First-principles data

monoclinic K₂SiS₄ in C2 by DFT-r2SCAN -> net magnetic moment μ 0.00 μB/atom
orthorhombic ZrVCo in Amm2 by DFT-r2SCAN -> net magnetic moment μ 0.00 μB/atom
rhombohedral AgCrSe₂ in R3m by DFT-r2SCAN (remark: the magnetic order is undecided) -> net magnetic moment μ 0.75 μB/atom; vs measured: saturation moment per atom 0.7 μB (hexagonal delafossite-type, polar R3m, single crystal, in a saturating field, pulsed-field magnetization)
tetragonal K₂Li₂Zn₃S₅ in I4̄ by DFT-r2SCAN -> net magnetic moment μ 0.00 μB/atom
monoclinic Ta₂V₄In₃C₃ in C2/c by DFT-r2SCAN -> net magnetic moment μ 0.00 μB/atom
HgCd2BeTe4 in P3 by r2SCAN+rVV10 -> net magnetic moment μ 0.00 μB/atom
hexagonal Fe₆Ge₂Si in P6̄2m by DFT-r2SCAN -> net magnetic moment μ 1.46 μB/atom
rhombohedral PuNbO₆ in R3̄ by r2SCAN+U -> net magnetic moment μ 0.00 μB/atom